First-principles data

PBEsol gives monoclinic Be1 Se5 Y6 (C2/m) an electrical resistivity of a square nanowire 8 nm wide at 300 K of 61.0 micro-ohm cm.
HSE06 predicts that trigonal tellurium (P3121) ([0001] axis strained by +2.4%, remaining dimensions unchanged) has a calculated Eg of 0.81 eV. In experiments on unstrained Te (P3221), the band gap is 0.33 eV.
PET-OMAD-S (machine-learned potential) predicts that orthorhombic Mo3 W5 (Pmm2) has an atomic volume of 15.8 Å³ per atom.
r²SCAN with HSE06 band edges gives Er on Ba's site in BaZnPF (P4/nmm) (in the growth that favours it most) (remark: further charges may be stable) a defect formation energy with EF halfway between the VBM and CBM of 0.44 eV.
PBEsol predicts that cubic As1 Ba4 Se3 (Pm-3m) has an atomic volume of 35.2 Å³ per atom.
r²SCAN+D3(BJ)-ATM predicts that monoclinic H8NC3Cl (P21/c) (under uniaxial strain of +1.2% in the [010] direction) (remark: without LO-TO splitting) has a highest phonon wavenumber at q = 0 (without LO–TO splitting) of 3143 cm⁻¹.
r²SCAN+rVV10 predicts that Co2FeAl(110) [Fm-3m] grown on SrTiO3(110) [Pm-3m] has a closest atomic contact across the interface of 1.89 Å and an interfacial dipole shift of 0.84 eV.
r²SCAN with spin–orbit coupling gives BaZn2Sb2 (Pnma) (remark: The undoped crystal's own electrons and holes change the coefficient by 10 μV/K or more up to 10¹⁹ per cm³ at 300 K, up to 10²⁰ at 600 K and up to 10²⁰ at 900 K, and the second set's often at heavier doping and lower temperature too. Those values, of which some even have their sign reversed, hang on the overlap, and on giving electrons and holes the same relaxation time. r2SCAN can close a real gap. HSE06 gives these bands a gap of 0.05 eV) a Seebeck coefficient α at 300 K without doping of -46 μV K⁻¹, a Seebeck coefficient α at 600 K without doping of -56 μV K⁻¹ and a Seebeck coefficient α at 900 K without doping of -56 μV K⁻¹.
r²SCAN+rVV10 predicts that triclinic C10H15CuN3O4 (P-1) has an E above hull of 162 meV per atom, an atomization energy per atom of 4.65 eV/atom and a density of 1.72 g cm⁻³.
r²SCAN+rVV10 predicts that the (011) facet of monoclinic Ge1 S2 Sn1 (P21/m) has an E_surf of 0.38 J m-2.
r2SCAN gives Ta4FeAs (P4/mcc) a mean Bader basin volume V_Bader of Ta of 16.3 Å³, a mean Bader basin volume V_Bader of Fe of 14.1 Å³ and a mean Bader basin volume V_Bader of As of 18.2 Å³.
r²SCAN+rVV10 predicts that Pm-3m ScAl3(100) on Pm-3m RuAl(110) has a work of separation per unit area of 4.14 J m-2, a closest atomic contact across the interface of 2.52 Å and a contact potential difference of -0.36 eV.
r²SCAN with spin–orbit coupling gives BaTl2 (P63/mmc) (remark: The undoped crystal's own electrons and holes change the coefficient by 10 μV/K or more up to 10²⁰ per cm³ at 300 K, up to 10²⁰ at 600 K and up to 10²¹ at 900 K, and the second set's often at heavier doping and lower temperature too. Those values, of which some even have their sign reversed, hang on the overlap, and on giving electrons and holes the same relaxation time. r2SCAN can close a real gap. HSE06 gives these bands no gap) a Seebeck tensor component Saa at 300 K without doping of 7 μV K⁻¹, a Seebeck tensor component Saa at 600 K without doping of -13 μV K⁻¹, a Seebeck tensor component Saa at 900 K without doping of -27 μV K⁻¹, an intrinsic c-axis thermopower at 600 K of -71 μV K⁻¹ and an intrinsic c-axis thermopower at 900 K of -64 μV K⁻¹.
r²SCAN+rVV10 gives orthorhombic Fr2 In1 Na1 Sb2 (Ibam) an E above hull of 0.0 meV per atom, a density of 5.78 g cm⁻³ and a SOC-corrected formation energy of -0.619 eV/atom.
r2SCAN gives tetragonal In3 La5 O1 (I4/mcm) a ρ × λ (worst axis) of 79.2 ×10⁻¹⁶ Ω m².
r2SCAN gives orthorhombic Au1 Pt2 Y3 (Cmmm) a PDOS(EF) of yttrium 4d orbitals per eV per atom of Y of 0.62, a PDOS(EF) of platinum 5d orbitals per eV per atom of Pt of 0.22 and a PDOS(EF) of gold 5d orbitals per eV per atom of Au of 0.10.